Simulation summary

crystal	symmetry	system	theory	remark	result	observed
zinc-blende Si0.5Ge0.5	-	Sn_Ge-v_Ge complex, ordered alloy phase	HSE06	Sn_Ge–v_Ge(-2) can rearrange into a lower defect	net spin moment (charge -2) 2 μB	-
LaNi10Si2	Immm	-	r2SCAN	-	electrons per atom (filled shells, Si 3p) 3.1; band centre from the Fermi level (filled shells, Si 3p) -4.59 eV	-
ordered YNi2Ge0.5Si1.5	P-4m2	-	r2SCAN	-	elastic constant (C11) 249 GPa; elastic constant (C12) 65.2 GPa; elastic constant (C13) 116 GPa; elastic constant (C33) 222 GPa; elastic constant (C44) 87.3 GPa; elastic constant (C66) 52.1 GPa	-
La3InTe5	Cmcm	-	HSE06	-	theoretical least direct gap 0.82 eV; theoretical band gap with spin-orbit coupling 0.47 eV	-
ordered CdSe0.6Te0.4	Imm2	lattice parameters set to Hg5Se3Te2 values	HSE06	-	theoretical band gap 1.28 eV	CdSe0.6Te0.4 (hexagonal, P63mc): band gap = 1.55 eV (film, optical absorption)
Rh2TaSi	Cmcm	-	r2SCAN	-	field gradient Vzz (Si) -0.65 ×10²¹ V/m²; field gradient's asymmetry (Si) 0.60	-
Ba5Sb4	Cmce	-	r²SCAN+rVV10	-	bulk modulus 31 GPa	-
AuAlS2	R-3m	-	r²SCAN shifted to the HSE06 gap	-	refractive index at 589 nm (across c) 2.69; refractive index at 589 nm (along c) 2.97	-
Zr2TaSi2	P4/mbm	-	r2SCAN	-	volume 17.6 Å³ per atom	-
Heusler Pd2ZrSn(100)	-	outermost layer ZrSn, subsurface 2 Pd and, on the other side, outermost layer 2 Pd, subsurface ZrSn	r2SCAN	-	mean surface energy 1.60 J/m²; mean tensile surface stress averaged over directions 2.1 N/m	-
CaSe2	I4/mcm	-	r2SCAN	-	volume 24.7 Å³ per atom	-
C10H15Cl	P-1	-	r²SCAN+rVV10	-	shear modulus 4.9 GPa; Young's modulus 12.7 GPa; Poisson ratio 0.31; density 1.38 g/cm³; hydrostatic bulk modulus 10.9 GPa; universal anisotropy index 2.1	-
Y8Pt3PTe4	R-3m	-	r²SCAN+rVV10	-	permittivity at 633 nm (ε1) 5.5; permittivity at 633 nm (ε2) 3.0	-
FeCoAl2	P4/mmm	-	r2SCAN	-	largest atomic moment 1.74 μB; magnetisation 0.21 T; size of the spin polarisation at Fermi level 56 %	-
DyErO2Te	P2_1/m	-	HSE06	4f levels left out	theoretical least direct gap 3.18 eV; theoretical band gap with spin-orbit coupling 2.49 eV; theoretical least direct gap with spin-orbit coupling 3.09 eV	-
CdZn4Te4Se	Imm2	Cd 3d core level, reference: cadmium, in space group 194	r2SCAN	-	binding energy from the valence band top 404.77 eV; binding energy shift -0.43 eV; initial state part of the shift -1.30 eV; screening part of the shift 0.87 eV	-
Rb5O2Br	Cmcm	-	r²SCAN+rVV10	-	energy of formation -1.29 eV per atom	-
NaTlIBr	R3m	-	r²SCAN shifted to the HSE06 gap + SOC	-	onset of direct absorption at 1 per μm 3.50 eV; theoretical onset above band gap 0.55 eV; onset of direct absorption at 10 per μm 3.75 eV; direct absorption at 589 nm 0.00 per μm; efficiency of an ideal solar cell 0.5 μm thick by direct absorption 1.0 %	-
Cs2PbS2	P21/c	-	r²SCAN+rVV10	-	electron density of states mass 1.0 m_e; effective density of conduction states at 300 K 2.6e+19 per cm³; distance to the next conduction band 0.21 eV; hole mass 3.2 m_e; hole density of states mass 2.7 m_e; effective density of valence states at 300 K 1.1e+20 per cm³	-
dipotassium trisulfide	Cmc2_1	positive charge carriers (holes)	r²SCAN + SOC	-	Seebeck coefficient at 900 K (doping 1e+18 per cm³) 774 μV/K; Seebeck coefficient at 900 K (doping 1e+19 per cm³) 583 μV/K; Seebeck coefficient at 900 K (doping 1e+20 per cm³) 385 μV/K; Seebeck coefficient at 900 K (doping 1e+21 per cm³) 185 μV/K	-
IrAlSi	Pnma	-	r2SCAN	-	net moment 0.00 μB per atom	-
BaZn3Al4	P4/mmm	-	r2SCAN	-	interband ε2 (0.5 eV) 46; interband ε2 (0.75 eV) 37; interband ε2 (1 eV) 30; interband ε2 (1.25 eV) 21; interband ε2 (1.5 eV) 15; interband ε2 (2 eV) 27	-
AcBi3S6	P2_1/m	-	r²SCAN+rVV10	-	volume 25.4 Å³ per atom	-
baria	P6_3/mmc	-	r2SCAN	-	lowest optical phonon at the zone centre (negative if imaginary) 76.34 cm⁻¹	-
K4CuPu3O12	Im-3m	-	r2SCAN	-	states at Fermi level with spin-orbit coupling 0.21 per eV per atom	-
Zr2TiAl3	P6_3/mmc	-	r2SCAN	-	volume 18.4 Å³ per atom	-
monoclinic hafnium(IV) oxide	-	Ta_Hf-H_i complex	PBE0	-	transition level above valence band (+2/0) 4.04 eV; transition level above valence band (0/-1) 5.37 eV; transition level above valence band (-1/-2) 5.91 eV	-
CsZn2BO3Cl2	R32	biaxial ε∥ = -0.5%, (0001) plane	r2SCAN	-	volume 23.1 Å³ per atom	-
CH3EuO7S	P4_1	-	r²SCAN+rVV10	-	elastic constant (C11) 118 GPa; elastic constant (C12) 34.3 GPa; elastic constant (C13) 41.2 GPa; elastic constant (C33) 89.6 GPa; elastic constant (C44) 34.2 GPa; elastic constant (C66) 19.4 GPa	-
ScCo2B6	Immm	-	r2SCAN	-	reflectance (450 nm) 45 %; reflectance (550 nm) 47 %; reflectance (633 nm) 51 %; reflectance (650 nm) 51 %	-
CaZr2Pd9	P4/mmm	-	r2SCAN	-	shear modulus 70.0 GPa; Young's modulus 182 GPa; Poisson ratio 0.30; density 9.99 g/cm³; hydrostatic bulk modulus 151 GPa; universal anisotropy index 0.25	-
cadmium(II) telluride	-	C_i diffusion, zinc-blende, net charge 0, unpaired electrons: 2	r2SCAN	If the spin changes on the way, to 0 unpaired electrons, the barrier in r2SCAN could be as low as 0.78 eV; If the spin changes on the way, to 0 unpaired electrons, the barrier in HSE06 could be as low as 0.80 eV; this method missed its lab check	migration barrier (in all three dimensions) 0.98 eV	-